DFT results

Crystal	Symmetry	Theory	Volume [Å³ per atom]	measured
hexagonal PtTc₃	P6₃/mmc	r2SCAN	14	-
monoclinic CrNb₂Se₄	C2/m	r2SCAN	20	volume = 19.17 Å³/atom (diffraction)